Calculated properties

[hybrid DFT (HSE06)] Ga5AlP4Sb2 in No. 25, -0.75% (001) biaxial strain: lowest Γ-point phonon frequency excluding acoustic modes (imaginary reported as negative) = 53.56 cm⁻¹
[PET-OMat-S (machine-learned potential)] Cr2Mn3Al in P4/mmm: lowest Γ-point phonon frequency excluding acoustic modes (imaginary reported as negative) = 134.6 cm⁻¹
[MACE-MPA-0 (machine-learned potential)] HfTiO in P3m1, on the lattice of HfZrO: lowest Γ-point phonon frequency excluding acoustic modes (imaginary reported as negative) = 81.74 cm⁻¹
[DFT (r2SCAN)] Ca3N2 in P63/mmc: lowest Γ-point phonon frequency excluding acoustic modes (imaginary reported as negative) = 86.95 cm⁻¹, orientationally averaged electronic relative permittivity ε_r,∞ = 5.282, mean long-wavelength refractive index = 2.298
[DFT (r2SCAN)] Rb2K2SeS in No. 31: lowest Γ-point phonon frequency excluding acoustic modes (imaginary reported as negative) = 47.36 cm⁻¹, orientationally averaged electronic relative permittivity ε_r,∞ = 3.329, mean long-wavelength refractive index = 1.825
[PET-OMAD-S (machine-learned potential)] BeGeN2 in No. 122: lowest Γ-point phonon frequency excluding acoustic modes (imaginary reported as negative) = 253.1 cm⁻¹
[EAM (force field)] NiAu4Cu2 in No. 139: lowest Γ-point phonon frequency excluding acoustic modes (imaginary reported as negative) = -40.20 cm⁻¹
[SevenNet-l3i5 (machine-learned potential)] YScGa2N4 in R3m: lowest Γ-point phonon frequency excluding acoustic modes (imaginary reported as negative) = -160.5 cm⁻¹
[DFT (r2SCAN)] HfPt2Au in No. 139, +1% (001) biaxial strain: lowest Γ-point phonon frequency excluding acoustic modes (imaginary reported as negative) = 108.6 cm⁻¹
[hybrid DFT (HSE06)] Na2LaBiSe4 in No. 10: lowest Γ-point phonon frequency excluding acoustic modes (imaginary reported as negative) = 34.47 cm⁻¹
[GFN1-xTB (tight binding)] Cu7Si in Fm-3m: lowest Γ-point phonon frequency excluding acoustic modes (imaginary reported as negative) = 42.65 cm⁻¹
[DFT (r2SCAN)] stannite Cu2ZnGeS4 in No. 121, -0.5% (001) biaxial strain: lowest Γ-point phonon frequency excluding acoustic modes (imaginary reported as negative) = 82.65 cm⁻¹
[r²SCAN+D3(BJ)] CdHgZn2S4 in No. 121, lattice fixed to that of MgHgZn2S4: lowest Γ-point phonon frequency excluding acoustic modes (imaginary reported as negative) = 45.17 cm⁻¹, orientationally averaged electronic relative permittivity ε_r,∞ = 6.130, mean long-wavelength refractive index = 2.476
[hybrid DFT (HSE06)] K5H4F in No. 166, applied [0001]–[11-20] shear of +2.4%: lowest Γ-point phonon frequency excluding acoustic modes (imaginary reported as negative) = 48.46 cm⁻¹
[DFT (PBEsol)] C11b Cr2Al in No. 139, -2% [100] uniaxial strain: lowest Γ-point phonon frequency excluding acoustic modes (imaginary reported as negative) = 219.1 cm⁻¹
[DFT (PBEsol)] MgCd5S6 in No. 8, (010) biaxial strain, ε_∥ = -3.6%, ε_⊥ = 0: lowest Γ-point phonon frequency excluding acoustic modes (imaginary reported as negative) = 30.09 cm⁻¹, orientationally averaged electronic relative permittivity ε_r,∞ = 5.837, mean long-wavelength refractive index = 2.416
[DFT (PBEsol)] K2ZnPbO4 in No. 10, lattice fixed to that of K2CdPbO4: lowest Γ-point phonon frequency excluding acoustic modes (imaginary reported as negative) = 49.71 cm⁻¹
[DFT (PBEsol)] MoN in P63/mmc, +2.4% biaxial strain in the (11-20) plane, other dimensions held: lowest Γ-point phonon frequency excluding acoustic modes (imaginary reported as negative) = 96.12 cm⁻¹
[hybrid DFT (HSE06)] CrSi2 in I4/mmm: lowest Γ-point phonon frequency excluding acoustic modes (imaginary reported as negative) = 318.4 cm⁻¹
[DFT (r2SCAN)] MgScTi in No. 156: lowest Γ-point phonon frequency excluding acoustic modes (imaginary reported as negative) = 103.0 cm⁻¹
[PET-OMat-S (machine-learned potential)] ordered Cd0.75Zn0.25Te in No. 156: lowest Γ-point phonon frequency excluding acoustic modes (imaginary reported as negative) = 25.07 cm⁻¹, average lattice thermal conductivity at 300 K = 3.299 W/m-K, lattice thermal conductivity κ_⊥ (normal to c) at 300 K = 3.306 W/m-K, phonon thermal conductivity along the c-axis at 300 K = 3.286 W/m-K, average lattice thermal conductivity of the isotopically pure crystal at 300 K = 3.345 W/m-K
[hybrid DFT (HSE06)] ZrGaAl2 in No. 123: lowest Γ-point phonon frequency excluding acoustic modes (imaginary reported as negative) = 137.8 cm⁻¹
[PBEsol+D3] Cs2NaAuO in No. 123: lowest Γ-point phonon frequency excluding acoustic modes (imaginary reported as negative) = 25.02 cm⁻¹
[MACE-MPA-0+D3(BJ) (machine-learned potential)] chalcopyrite CdGeAs2, uniaxial strain ∥ [110]: +3%, transverse dimensions constant: lowest Γ-point phonon frequency excluding acoustic modes (imaginary reported as negative) = 36.55 cm⁻¹
[DFT (r2SCAN)] CaFe2Al3 in No. 123, applied [110]–[001] shear of +2.25%: lowest Γ-point phonon frequency excluding acoustic modes (imaginary reported as negative) = 115.4 cm⁻¹
[vdW-DF3-opt2] C2H3P in No. 36, under 4.5 GPa pressure: lowest Γ-point phonon frequency excluding acoustic modes (imaginary reported as negative) = 112.1 cm⁻¹
[DFT (PBEsol)] Ga3P2As in I-4m2, -2% biaxial strain in the (001) plane: lowest Γ-point phonon frequency excluding acoustic modes (imaginary reported as negative) = 76.96 cm⁻¹
[DFT (r2SCAN)] RaPbSO6 in No. 149: lowest Γ-point phonon frequency excluding acoustic modes (imaginary reported as negative) = 70.41 cm⁻¹, orientationally averaged electronic relative permittivity ε_r,∞ = 3.927, mean long-wavelength refractive index = 1.982
[DFT (r2SCAN)] ScSbO4 in No. 14: lowest Γ-point phonon frequency excluding acoustic modes (imaginary reported as negative) = 122.3 cm⁻¹, orientationally averaged electronic relative permittivity ε_r,∞ = 4.173, mean long-wavelength refractive index = 2.043
[DFT (PBEsol)] Ge7C in No. 38: lowest Γ-point phonon frequency excluding acoustic modes (imaginary reported as negative) = 50.26 cm⁻¹
[MACE-MPA-0 (machine-learned potential)] SrIn6Zn4 in No. 187: lowest Γ-point phonon frequency excluding acoustic modes (imaginary reported as negative) = 30.03 cm⁻¹
[DFT (PBEsol)] β-Si3N4 in No. 176, +1% [0001] uniaxial strain: lowest Γ-point phonon frequency excluding acoustic modes (imaginary reported as negative) = 171.9 cm⁻¹, average lattice thermal conductivity at 300 K = 156.1 W/m-K, lattice thermal conductivity κ_⊥ (normal to c) at 300 K = 106.0 W/m-K, phonon thermal conductivity along the c-axis at 300 K = 256.3 W/m-K, average lattice thermal conductivity of the isotopically pure crystal at 300 K = 163.0 W/m-K [measured: unstrained Si3N4 (P63/m): thermal conductivity 20 W/(m K) (ceramic, 298 K, hot-pressed 1900 °C, 4 wt% Y2O3 additive), thermal conductivity 69 W/(m K) (in the basal plane, 300 K); unstrained Si3N4 (β, P63/m): thermal conductivity 180 W/(m K) (along c, from thermal diffusivity)]